Computed values

With HSE06, we obtain for Co2Ge4TiZr2 [Cm, No. 8] (remark: doubtful: it includes the strain energy of another functional's geometry) a formation enthalpy of -0.51 eV/atom.
With MACE-MPA-0 (machine-learned potential), we obtain for Cd2OS [Cm, No. 8] a formation enthalpy of -0.85 eV/atom.
With r2SCAN, we obtain for Zr5ZnGe3 [P63/mcm] a formation enthalpy of -0.76 eV/atom.
With PBEsol, we obtain for InS2Sc [R3m, No. 160] a formation enthalpy of -1.35 eV/atom.
Calculations on GeNiSiY [Cmcm, No. 63] with r2SCAN yield a formation enthalpy of -0.84 eV/atom.
With r2SCAN, we obtain for Ga2Si2Sr [I4/mmm, No. 139] a formation enthalpy of -0.26 eV/atom.
Calculations on Bi2S3SbSc6 [C2/m, No. 12] with r2SCAN+SOC yield a formation enthalpy of -1.47 eV/atom.
With r2SCAN, we obtain for Ba6N2SbSn [P-6m2, No. 187] a formation enthalpy of -0.90 eV/atom.
Calculations on V2PtGa [P4/mmm] with MS-PBEl yield a formation enthalpy of -0.52 eV/atom.
Calculations on Ca2Ga4Rh3Zn [P-4m2, No. 115] with r2SCAN yield a formation enthalpy of -0.63 eV/atom.
With r2SCAN, we obtain for BaF7Sb [P21/c, No. 14] a formation enthalpy of -3.07 eV/atom.
Calculations on CaLa3Pt2 [Pmc21, No. 26] with r2SCAN yield a formation enthalpy of -0.87 eV/atom.
With MACE-MPA-0 (a learned potential that was trained on PBE), at its own relaxed structure and not DFT's, we obtain for Ti2Ag [I4/mmm] a formation enthalpy of -0.07 eV/atom. When Ti2Ag (I4/mmm) is measured, the formation enthalpy is -6.901 kJ/mol, or -0.02384 eV/atom (powder, direct synthesis calorimetry).
Calculations on Ta2Te3 [C2/m, No. 12] with r2SCAN+rVV10 yield a formation enthalpy of -0.42 eV/atom.
With PBEsol+D3(BJ), we obtain for C6H12N2S4 [P-1, No. 2] a formation enthalpy of -0.14 eV/atom.
With r2SCAN, we obtain for CsCu3KP2Rb [R-3m, No. 166] (2 + 2 superlattice) a formation enthalpy of -0.38 eV/atom.
Calculations on C12H24Ca2N6NiO24 [P-1, No. 2] with r2SCAN+U+rVV10 yield a formation enthalpy of -0.94 eV/atom.
Calculations on GaGeLa2 [Amm2, No. 38] with r2SCAN yield a formation enthalpy of -0.86 eV/atom.
Calculations on Pt2Sb2SnTe [P21, No. 4] (no spin) with r2SCAN yield a formation enthalpy of -0.54 eV/atom.
Calculations on In5NaPt [P4/mmm, No. 123] with r2SCAN yield a formation enthalpy of -0.34 eV/atom.
Calculations on CuNb3O8 [P21/c, No. 14] with PBEsol yield a formation enthalpy of -2.39 eV/atom.
Calculations on SrGeO3 [P-1] with r2SCAN yield a formation enthalpy of -2.52 eV/atom.
Calculations on La2PdPt6B [R-3m] with r2SCAN yield a formation enthalpy of -0.86 eV/atom.
Calculations on ZrMoGa3 [P63/mmc] with r2SCAN yield a formation enthalpy of -0.14 eV/atom.